{"compound": "SrSc2O4", "space_group": "Pnma", "system": "N on O's site, site 4c at 0.29 0.25 0.84, in the growth that favours it most", "method": "r2SCAN with HSE06 band edges", "formation energy with the Fermi level at midgap [eV]": 1.61}
{"compound": "hexagonal Fe3IrTi2", "space_group": "#194", "method": "r2SCAN+SOC", "MAE per unit volume [MJ/m³]": 1.43, "E_MCA [meV per magnetic atom]": 0.25, "anisotropy field [T]": 4.8, "hardness parameter κ": 1.80, "upper bound on (BH)_max [kJ/m³]": 110, "spin magnetisation [T]": 0.74}
{"compound": "hexagonal SrTe", "space_group": "#194", "system": "under an applied pressure of 1.5 GPa", "method": "r2SCAN meta-GGA", "static εr": 10.1}
{"compound": "rhombohedral Li4Np3Se8", "space_group": "#166", "method": "r2SCAN+rVV10", "effective mass of electrons [m0]": 24.00}
{"compound": "C2H3ClCuN", "space_group": "Pnma", "method": "r2SCAN+rVV10", "mean atomic volume [Å^3/atom]": 12.1, "experimental value": "volume 13.11 Å³/atom (diffraction)"}
{"compound": "BaZn(BO3)F", "space_group": "P-6", "method": "r2SCAN shifted to the HSE06 gap", "n(E ⊥ c) at 589 nm": 1.70, "c-axis refractive index at 589 nm": 1.67}
{"compound": "trigonal ordered ZnSe0.375Te0.625", "space_group": "#156", "method": "r2SCAN meta-GGA", "remark": "without LO-TO splitting", "highest phonon wavenumber at q = 0 (without LO–TO splitting) [1/cm]": 231}
{"compound": "tetragonal BaO6SrTa2", "space_group": "#123", "method": "r2SCAN+rVV10", "remark": "doubtful: it includes the strain energy of another functional's geometry", "ΔEf [eV atom⁻¹]": -3.23}
{"compound": "WPt3S8", "space_group": "P-3m1", "method": "HSE06 hybrid DFT", "remark": "doubtful: it includes the strain energy of another functional's geometry", "ΔEf [eV atom⁻¹]": -0.42}
{"compound": "corundum-type Mg4O9Ta2", "system": "Ta 4f photoelectron line, reference: tantalum, in space group 229", "method": "r2SCAN meta-GGA", "core-electron binding energy (CEBE) measured from the VB top [eV]": 23.38, "shift in binding energy [eV]": 1.78, "initial-state core-level shift [eV]": -0.41, "BE shift due to core-hole screening [eV]": 2.19}
{"compound": "Li2CoAgH6", "space_group": "P-3m1", "method": "HSE06 hybrid DFT", "computed bandgap [eV]": 2.44}
{"compound": "tetragonal BrClF2Pb2", "space_group": "#99", "method": "r2SCAN meta-GGA", "mean atomic volume [Å^3/atom]": 21.5}